Laboratory data

[experimental] ZnP2 (primitive tetragonal, P41212, Z = 8, X-ray diffraction): unit-cell volume = 482 Å³
[experimental] Ag2PO3F (C2/c, Z = 8, 293 K, diffraction): unit-cell volume = 763 Å³